Computed values

* Tl₅Mo₆Te₈ (thallium molybdenum telluride) (space group Amm2, No. 38), spin polarization neglected: r2SCAN E_f -0.32 eV atom⁻¹
* ZrCl (space group P-3m1): LDA E_f -1.46 eV atom⁻¹; vs measured: ZrCl (R-3m): formation enthalpy -1.37 eV/atom (single crystal, 298.15 K)
* alpha-germanium selenide: r²SCAN+rVV10 cell volume per atom 23.3 Å³ per atom; vs measured: volume 22.57 Å³/atom (diffraction)
* Cs2PtI2Cl4 (space group I4/mmm): r²SCAN+rVV10 volumetric mass density 4.95 g/cm³, energy above the lowest-energy combination of other phases 30 meV/atom, E_coh per atom 3.11 eV atom⁻¹
* intermetallic Pd₄Al (space group I4/m, No. 87): PBE volumetric mass density 10.03 g/cm³, energy above the lowest-energy combination of other phases 26 meV/atom, E_coh per atom 4.16 eV atom⁻¹, total DOS at the Fermi energy 0.46 per eV per atom
* Cs₂NaFeF₆ (cesium sodium iron fluoride) (space group Fm-3m, No. 225): PBE maximum local spin moment 4.300 Bohr magnetons
* InPS₄ (space group I-4, No. 82): PET-MAD-S 1.6 (machine-learned potential) lowest q = 0 optical phonon frequency ν_opt (minus sign if imaginary) 83.51 1/cm
* BaTaNbO6 (space group P-1): a symmetry test for piezoelectricity largest ratio of the squared effective piezoelectric coefficient e31,f to the absolute permittivity 0.0 GPa, hydrostatic piezoelectric charge coefficient 0.0 pC/N, maximum shear piezoelectric coefficient 0.0 pC/N, max. thickness-shear k² 0.0 %
* P₈O₁₇ (space group Pm, No. 6): r²SCAN+rVV10 net spin moment 0.00 μB per atom
* TiTaC2 (space group P4/mmm): PET-OMAD-S (machine-learned potential) E_f -0.89 eV atom⁻¹
* ordered Sn₀.₅Si₀.₅C (space group P3m1, No. 156), neutral vacant Sn site (VSn) (site 3 of 3), supercell size: 36 atoms, reference: pure elements: SevenNet-0 (machine-learned potential) defect formation enthalpy ΔHf 5.12 eV
* bismuth tungstate (Bi₂WO₆) (space group Aea2, No. 41): HSE06 calculated minimum direct energy gap 3.32 eV
* ZrTi3N4 (space group P4/mmm): r2SCAN E_f -1.89 eV atom⁻¹
* cesium dihydrogen arsenate (CsH₂AsO₄) (space group P2₁/m, No. 11): B3LYP calculated energy gap 5.85 eV
* intermetallic NbWMo₂ (space group Fm-3m, No. 225): r2SCAN lowest q = 0 optical phonon frequency ν_opt (minus sign if imaginary) 187.4 1/cm, electron-phonon coupling constant λ 0.279, electron MFP at 300 K 16.22 nm
* NbMo3N4 (space group P-6m2): r2SCAN density of states within about 0.2 eV of the Fermi energy 0.331 states/eV per atom